## Mo2IrB2 (space group P4/mbm)
DFT-PBE results
crystal density: 11.87 g/cm^3
signed distance to the hull of all other phases (positive above): 53 meV/atom
cohesive energy: 6.89 eV atom⁻¹
N(EF): 0.43 per eV per atom

## RbO3Br (space group R3m)
WC results
calculated band gap Eg: 3.60 eV

## rock-salt LaS (space group Fm-3m), pressurized to 0.5 GPa
DFT-PBEsol results
resistivity ρ at 300 K: 14.1 μΩ-cm
observed: LaS (Fm-3m) at ambient pressure: resistivity = 25 μΩ cm (295 K)

## Zn3In2 (space group R-3m)
PET-OMAD-S (machine-learned potential) results
wavenumber of the lowest-lying optical phonon at the Brillouin zone centre (negative if imaginary): 43.32 cm^-1

## Zr2NbCN2 (space group I4mm)
AM05 results
calculated band gap Eg: 0.00 eV

## Lu3O4Cl (space group Cmcm)
DFT (r2SCAN) results
net magnetization: 0.00 μB/atom

## La2Ni2I (space group P63/mmc)
DFT-PBEsol results
volume: 24.9 Å³/atom

## Li3BiSe3 (space group R3c)
DFT (LDA) results
conduction-band effective mass: 0.62 mₑ